Calculated properties

As measured, O1 Zn1 (P63mc) has a highest zone-centre phonon of 552 cm⁻¹ (the silent B1 mode, at 10 K, by inelastic neutron scattering, on a single crystal). At the PET-OMAD-S (machine-learned potential) level, O1 Zn1 in R3m (remark: without LO-TO splitting) shows a highest zone-center phonon frequency of 534 cm⁻¹.
At the r2SCAN level, Mg1 O5 Ti2 in C2/c (at a temperature of 300 K) shows a lattice thermal conductivity of 7.3 W/(m K), an isotopically pure lattice thermal conductivity of 7.3 W/(m K), a lattice thermal conductivity in 100 nm grains of 5.3 W/(m K), a lattice thermal diffusivity of 2.5 mm²/s, an isochoric heat capacity of 2.89 MJ/(m³ K) and a heat capacity weighted anharmonic linewidth percent of frequency of 2.5.
At the r2SCAN level, α-B₆O (external pressure of 4 GPa) shows a change in volume of -1.649 %.
At the r2SCAN level, Pt1 Sb1 Si1 in P2₁/c shows a mean phonon frequency of 200 cm-1, a Debye temperature of the mean phonon frequency of 383 K, a widest phonon gap of 59 cm-1, a zero point energy of 37.1 meV/atom and an isochoric specific heat at 298 K of 0.198 J/(g K).
At the r2SCAN level, Ga1 Ni1 Sm1 in Pnma shows a states at the Fermi level of 0.59 per eV per atom.
At the r2SCAN level, La2 Pd1 Rh3 Sn4 in P4̄m2 shows an electrons per atom (filled shells, La 5d) of 2.0, a band centre from the Fermi level (filled shells, La 5d) of -2.26 eV, an electrons per atom (filled shells, La 4f) of 0.2, a band centre from the Fermi level (filled shells, La 4f) of -1.65 eV, an electrons per atom (filled shells, Rh 4d) of 8.5 and a band centre from the Fermi level (filled shells, Rh 4d) of -2.32 eV.
At the r2SCAN level, C3 N7 O3 Rb1 in Pca2₁ shows an electrons per atom (filled shells, Rb 4p) of 6.0, a band centre from the valence band top (filled shells, Rb 4p) of -8.27 eV, an electrons per atom (filled shells, C 2p) of 2.4, a band centre from the valence band top (filled shells, C 2p) of -5.74 eV, an electrons per atom (filled shells, O 2p) of 4.1 and a band centre from the valence band top (filled shells, O 2p) of -4.24 eV.
According to r2SCAN, Ni1 Pd2 Sn8 in P1̄ has an electrons per atom (filled shells, Ni 3d) of 8.9, a band centre from the Fermi level (filled shells, Ni 3d) of -2.25 eV, an electrons per atom (filled shells, Pd 4d) of 9.3, a band centre from the Fermi level (filled shells, Pd 4d) of -3.71 eV, an electrons per atom (filled shells, Sn 5s) of 1.6 and a band centre from the Fermi level (filled shells, Sn 5s) of -7.04 eV.
According to PBEsol, Ga2 Ge1 O6 Zn1 in P6̄m2 has a density of states within about 0.2 eV of the Fermi level of 0.067 states/eV per atom.
According to r2SCAN, CaPd4Zn2 in Fmmm has a resistivity times mean free path along worst axis of 21.0 ×10⁻¹⁶ Ω m².
According to r2SCAN shifted to the HSE06 gap, Bi2 Na1 O6 Sc1 in R3 has a refractive index at long wavelengths of 2.33, an electronic permittivity of 5.42, a refractive index at 589 nm of 2.60, a birefringence at long wavelengths of 0.034, a birefringence at 589 nm of 0.096 and an onset of direct absorption at 1 per μm of 1.79 eV.
At the r2SCAN shifted to the HSE06 gap level, Bi3 I2 O4 Tl1 in Amm2 shows a refractive index at long wavelengths of 2.48, an electronic permittivity of 6.14, a refractive index at 589 nm of 2.65, a birefringence at long wavelengths of 0.150, a birefringence at 589 nm of 0.200 and an onset of direct absorption at 1 per μm of 3.00 eV.
At the r2SCAN level, RbCuZrS3 in Cmcm shows an elastic constant (C44) of 15.4 GPa, an elastic constant (C55) of 35.3 GPa and an elastic constant (C66) of 22.0 GPa.
At the r2SCAN+rVV10 with HSE06 band edges level, a F_S center in S2 Zr1 in R3̄m (6c site (0, 0, 0.21)) shows a transition level above valence band (+1/0) of 1.62 eV and a transition level below conduction band (+1/0) of 0.02 eV.
According to r2SCAN+rVV10, KLiMg2Br6 in C2/c has an energy above hull of 94 meV/atom, a cohesive energy of 3.19 eV/atom and a density of 2.98 g/cm³.
According to r2SCAN+rVV10, a freestanding sheet of Co1 I3 in C2/m (2-layer stack) has a cleavage energy of 0.27 J/m².
At the r2SCAN+U level, Cu1 Ni1 O8 S2 in P2₁/c shows an energy above hull of 0.0 meV/atom and a density of 3.86 g/cm³.
According to r2SCAN, Ca3 Mn1 O4 in R3̄m has a density of 3.83 g/cm³, an energy above competing phases of 32 meV/atom and a cohesive energy of 5.47 eV/atom.
According to r2SCAN+U, Ca1 F5 Mn1 in P2₁/c has a quadrupole coupling size (Mn) of 60.9 MHz and a highest NQR line (Mn) of 18.2 MHz.
At the r2SCAN level, Au6 Cu5 Rh1 in Immm shows a unscreened plasma energy of free electrons of 5.67 eV, a least unscreened plasma energy over polarisations of 5.46 eV, a plasmonic quality −ε1/ε2 at 633 nm of 0.77, a sunlight absorbed by an opaque piece of 29 %, a daylight through a 10 nm film of 29 % and a width of hyperbolic range of 0.00 eV.
At the r2SCAN level, a (010) slab of Pt8 Ta3 Ti1 in Amm2 shows a work function of 5.30 eV.
According to Boltzmann equation in r2SCAN, Tm6MnGe2S14 in P3 (remark: without scattering by spins) has a ratio of the lattice thermal conductivity in r2SCAN at 300 K in the best direction to that in the worst of 1.32, a lattice thermal conductivity in r2SCAN at 300 K in the worst direction of 1.45 W/(m K) and a mean lattice thermal conductivity at 300 K by the Boltzmann equation in r2SCAN of 1.61 W/(m K).
At the rev-vdW-DF2 level, As5 B2 Ga1 In2 in Cm (remark: doubtful: it includes the strain energy of another functional's geometry) shows an energy of mixing from GaB4As5 and GaIn4As5 in the Cm structure of 166.0 meV/atom.
At the r2SCAN level, Zr(O2)(SO4) in Pnma (remark: has imaginary modes) shows an electronic permittivity of 2.95, a refractive index of 1.72, a birefringence of 0.093, a reflectance below the gap of 0.070, an electronic polarisability of 10.5 Å³ per formula unit and a highest polar longitudinal frequency of 1278 cm-1.